| Crystal | Symmetry | System | experimental value | Theory | Computed energy gap [eV] |
|---|---|---|---|---|---|
| CaInCrF6 | P312 | - | - | DFT (PBEsol) | 1.95 |
| Cs1 O3 Rb1 Si1 | C2/m | - | - | PBE0 | 6.13 |
| Fr1 O6 Te1 V1 | Imma | - | - | r2SCAN meta-GGA | 1.94 |
| Cs4 F10 Hg3 | I4/mmm | - | - | r2SCAN meta-GGA | 1.60 |
| Ba1 S8 V6 | R-3 | - | - | HSE06 hybrid DFT | 0.61 |
| Ag2 Cs1 F6 Tl1 | R3 | - | - | HSE06 hybrid DFT | 2.50 |
| Cr1 Sb1 Te3 | Pnma | - | - | HSE06 hybrid DFT | 0.96 |
| Y2O2Se | P-3m1 | +3.6% biaxial strain in the (0001) plane, other dimensions held | - | DD-RSH-CAM | 3.77 |
| Fe4 Mn1 Ti1 | F-43m | - | - | r2SCAN meta-GGA | 0.00 |
| Co7Ge4 | P-6m2 | - | - | r2SCAN meta-GGA | 0.00 |
| Ba1 O3 Si1 | P2₁2₁2₁ | under biaxial strain of -2.4% in the (100) plane | - | M05 | 7.81 |
| CoTi5Se10 | P-1 | - | - | HSE06 hybrid DFT | 0.06 |
| In3 Pd2 Pt1 Sc3 | P-62m | - | - | r2SCAN meta-GGA | 0.00 |
| Li2 Mn1 Ni1 O8 P2 | P2₁/m | - | - | HSE06 hybrid DFT | 4.31 |
| Ag1 F6 Fe1 Fr2 | Fm-3m | - | - | r²SCAN+U | 2.64 |
| Al2 As1 Bi1 | I-42d | (110) surface, 6.4 Å thin film | - | HSE06 hybrid DFT | 0.40 |
| Ag1 Au1 W10 | C2/m | - | - | DFT-LDA | 0.00 |
| Te | R-3 | pressurized to 1.5 GPa | Te (P3121) at ambient pressure: band gap 0.32 eV (298 K) | TASK | 0.97 |
| Ba2 O1 Sc2 Sn2 | I4/mmm | - | - | HSE06 hybrid DFT | 0.00 |
| In4ZrTiSe10 | P1 | - | - | HSE06 hybrid DFT | 1.11 |
| Li1 N1 S1 Th1 | P4/nmm | - | - | r2SCAN meta-GGA | 2.69 |
| Bi1 Ga1 Pt2 | P2₁/m | - | - | HSE06 hybrid DFT | 0.00 |
| Co1 Fe4 Mn2 Ni5 | Pmm2 | ε_[010] = -0.5%, uniaxial | - | HSE06 hybrid DFT | 0.00 |
| ZnAuPS4 | I-4 | - | - | r²SCAN+rVV10 | 2.20 |
| Cs1 Mg1 Rb1 Se2 | I-4m2 | - | - | HSE06 hybrid DFT | 1.99 |
| Ir2 Si2 Y3 | Pbcm | - | - | r2SCAN meta-GGA | 0.00 |
| Mg3 N1 Sb1 | Pm-3m | pressurized to 2 GPa | Mg3 N1 Sb1 (Pm-3m): smallest direct gap 1.3 eV (film, 295 K, optical absorption onset) | PBEsol+D3(BJ) | 0.90 |
| F4 Se1 Y2 | R-3m | - | - | HSE06 hybrid DFT | 4.26 |
| F2 Mg2 Te1 | I4/mmm | - | - | r2SCAN meta-GGA | 0.00 |
| inverse Heusler Fe₂CoSi | - | - | - | r2SCAN meta-GGA | 0.00 |
| As1 Cd1 Cs1 | P4/nmm | - | - | HSE06 hybrid DFT | 0.84 |
| Hf1 Sb1 Se4 | C2/m | two-dimensional structure, 2-layer | - | HSE06+D3(BJ) | 0.00 |